Simulation summary

crystal	symmetry	system	method	remark	computed band gap [eV]	observed
Rb2Zr2O5	C2/m	-	DFT-HSE06	-	5.3	-
AgAl6	R-3, no. 148	-	DFT-r2SCAN	-	0.0	-
wurtzite indium(III) nitride	P63mc, no. 186	-	r²SCAN+rVV10	doubtful: so small a gap may close between the k-points	0.1	band gap 0.7 eV (approximate)
TlLaSe2	R-3m	start: r²SCAN	GW (G0W0 from r²SCAN)	-	2.4	-
NaCl-type strontium selenide	-	+1.5% strain along [001], no Poisson relaxation	MS2	-	2.6	unstrained SrSe (Fm-3m): band gap 3.81 eV (single crystal, optical spectra)
zirconium(IV) chloride	P2/c, no. 13	(010) plane strained biaxially by +1.5%, remaining dimensions unchanged	HSE06@PBE	-	5.2	-
Ba2BiCoO6	I4/mmm, no. 139	-	DFT-HSE06	-	1.6	-
KNa3F4	Pm-3m, no. 221	-	HSE06@PBE	-	7.8	-
BaZr2S3	P-3m1, no. 164	-	r²SCAN+rVV10	-	0.0	-
KBa2SbO	Cmcm, no. 63	-	DFT-HSE06	-	1.8	-
Ca3PCl3 perovskite	-	(001) plane strained biaxially by +1.5%	HSE06@PBE	-	2.9	-
AlBP2	P3m1, no. 156	(11-20) plane strained biaxially by +0.5%	DFT-PBE	-	0.4	-